Calculated properties

Task: estimate the HSE06+D3(BJ) result for Ga4Te3Se (Pm).
Answer: theoretical E_g (direct) 1.039 eV

Task: estimate the TASK result for TaKO₃ (R3̄).
Answer: theoretical E_g (direct) 5.721 eV
Experiment gives TaKO3 (Pm-3m) a smallest direct gap of 4.15 eV (295 K, spectroscopic ellipsometry).

Q: What does DD-RSH-CAM give for GaBPAs (R3m) (+2.4% biaxial strain in the (0001) plane)?
A: The theoretical E_g (direct) is 1.563 eV.

Task: estimate the r²SCAN result for Ga₅NP₃As(112̄0) surface (R3m) (5.6 Å film).
Answer: theoretical E_g (direct) 0.753 eV

Task: estimate the GGA-PBEsol result for Ba4SrO5 (I4/m).
Answer: theoretical E_g (direct) 1.984 eV

Task: estimate the revTPSS result for AgScSSe (Cm).
Answer: theoretical E_g (direct) 1.493 eV

Q: What does HSE give for MoRh₂O₆ (P4₂/mnm) (remark: doubtful)?
A: The theoretical E_g (direct) is 0.742 eV.

Task: estimate the evGW@r2SCAN result for AlK₃F₆ (Fm3̄m) (-2% biaxial strain in the (001) plane).
Answer: theoretical E_g (direct) 12.02 eV

Task: estimate the rev-vdW-DF2 result for SnClI (Pnma).
Answer: theoretical E_g (direct) 2.403 eV

Q: What does HSE give for AgInTe2 (I-42m) (+1% biaxial strain in the (110) plane)?
A: The theoretical E_g (direct) is 1.690 eV.
Measurements on unstrained AgInTe2 (I-42d) find a smallest direct gap of 1.12 eV (300 K, absorption).

Q: What does HSE give for ilmenite-type ZnGeO3 (R-3)?
A: The theoretical E_g (direct) is 4.604 eV and the m_h* (harmonic average over directions) is 1.991 m₀.

Q: What does revPBE0 give for Pb₃MgS₃Se (R3m) (+3% biaxial strain in the (0001) plane)?
A: The theoretical E_g (direct) is 1.710 eV and the median of the energy distribution of optical transitions is 4.429 eV.

Task: estimate the HSE result for SiO₂ (P2₁) (+3% shear strain between [100] and [010]).
Answer: theoretical E_g (direct) 7.415 eV, m_h* (harmonic average over directions) 2.117 m₀, strain energy E_s 1.122 meV per atom and τ 0.764 GPa
In the lab, unstrained SiO2 (P42/mnm) shows an optical gap of 8.75 eV (single crystal, 290 K, optical absorption threshold).

Task: estimate the HSE result for Be₅Se₂Te₃ (I4̄m2).
Answer: theoretical E_g (direct) 2.696 eV and m_h* (harmonic average over directions) 0.330 m₀

Task: estimate the optB88-vdW result for MgCaRb₂Sb₂ (P4̄m2).
Answer: theoretical E_g (direct) 1.212 eV

Task: estimate the TASK result for C₁₂H₁₂N₂Te₂ (P1̄) (at 3 GPa).
Answer: theoretical E_g (direct) 1.838 eV